## Au2F [No. 129]
HSE06 results
calculated band-gap energy (incl. SOC): 0.00 eV

## K2O [No. 136]
r2SCAN results
effective mass of electrons: 0.42 mₑ

## SmPO4 [P6222]
r2SCAN+rVV10 results
B0: 110 GPa
measured: SmPO4 (P21/c): bulk modulus = 127 GPa (polycrystal)

## ZnCuScY [No. 216]
r2SCAN results
G-modulus: 33.4 GPa
Young's modulus: 87.5 GPa
Poisson's ratio ν: 0.31
mass density: 5.52 g/cm^3
modulus of hydrostatic compression: 77.4 GPa
universal anisotropy index A^U: 0.20

## Mg4SnSe2Te3 [R3m], -2% biaxial strain in the (0001) plane
PET-OMat-S (machine-learned potential) results
lowest zone-centre optic mode frequency (negative when imaginary): 46.01 1/cm

## Bi2La2OS4F [No. 115]
r2SCAN results
average Bader volume of La: 19.3 Å3
average Bader volume of Bi: 23.9 Å3
average Bader volume of O: 13.5 Å3
average Bader volume of S: 27.4 Å3
average Bader volume of F: 11.2 Å3

## InNi2Te3 [No. 164]
r2SCAN+rVV10 results
Im ε_inter at ħω = 0.5 eV: 51
Im ε_inter at ħω = 0.75 eV: 54
Im ε_inter at ħω = 1 eV: 42
Im ε_inter at ħω = 1.25 eV: 33
Im ε_inter at ħω = 1.5 eV: 28
Im ε_inter at ħω = 2 eV: 20

## monolayer GeS on IrO2(110)
r2SCAN+rVV10 with HSE06 band edges results
remark: the sheet didn't stay whole; this method failed a lab check: a barrier's change between two contacts, against spectra
electron injection barrier: 1.49 eV
hole injection barrier: 0.911 eV

## Ba6AsP3 [No. 146], valence-band holes
HSE06 + spin-orbit coupling results
maximum PF/τ at 300 K: 17 ×10¹⁰ W/(m K² s)
maximum PF/τ at 600 K: 24 ×10¹⁰ W/(m K² s)
maximum PF/τ at 900 K: 27 ×10¹⁰ W/(m K² s)

## Hf4Ir7Si6 [Im-3m]
r2SCAN results
ΔEf: -1.04 eV per atom

## ReLiCl6 [No. 12]
r2SCAN+rVV10 results
volume per atom: 23.8 Å3/atom

## Cu2CdSiSe3S [Cm], F on Se's site, site 2a at 0.64 0 0.22
r2SCAN with HSE06 band edges results
unpaired-spin count for q = +1: 0.00
unpaired-spin count for q = 0: 1

## ScY2K3S6 [No. 12], 300 K
r2SCAN+rVV10 results
wavenumber below which modes carry 50% of the heat in a polycrystal with 100 nm grains: 75 1/cm
wavenumber below which modes carry 90% of the heat in a polycrystal with 100 nm grains: 161 1/cm

## Lu2Ba3O6 [No. 139]
r2SCANh results
ΔEf: -3.28 eV per atom

## Zn3Cu [No. 139]
r2SCAN+SOC results
volume per atom: 13.1 Å3/atom

## RhMnMoSi [No. 216]
r2SCAN results
bare intraband plasma frequency ħω_p: 2.57 eV
lowest plasmon frequency: 19.42 eV
αs (opaque sample): 46 %
visible transmittance T_vis at a film thickness of 10 nm: 14 %
absorptive part ε2 of the interband dielectric function averaged from 800 to 2500 nm: 16

## RhMg2Li [No. 225]
r2SCAN results
CIE L*: 86
CIE a*: -2
CIE b*: 10
chroma in the CIE L*a*b* colour space: 10

## InPdScMg [No. 216]
PET-MAD-S 1.6 (machine-learned potential) results
lowest zone-centre optic mode frequency (negative when imaginary): 63.01 1/cm

## Al2CuPt2CoTa2 [No. 115]
PBEsol results
total magnetic moment per atom: 0.11 μB/atom

## LaMn4Ge6 [Cm]
r2SCAN results
electric field gradient Vzz at La: 4.72 ×10²¹ V/m²
EFG asymmetry parameter η at the La site: 0.08
magnitude of the La quadrupole coupling constant: 23.5 MHz
highest La NQR frequency: 5.03 MHz

## FeYSr2O5 [No. 36]
r2SCAN+U results
cv at 298 K: 0.466 J/g·K

## MnCa3N3 [No. 63], 300 K
r2SCAN results
wavenumber below which modes carry 50% of the heat in a polycrystal with 100 nm grains: 116 1/cm
wavenumber below which modes carry 90% of the heat in a polycrystal with 100 nm grains: 239 1/cm

## MnCu3NaS4 [No. 215]
r2SCAN results
bare intraband plasma frequency ħω_p: 1.16 eV
lowest plasmon frequency: 17.73 eV
αs (opaque sample): 76 %
visible transmittance T_vis at a film thickness of 10 nm: 79 %
absorptive part ε2 of the interband dielectric function averaged from 800 to 2500 nm: 5.4

## AlRh2Sc2 [No. 71]
r2SCAN results
ΔEf: -0.96 eV per atom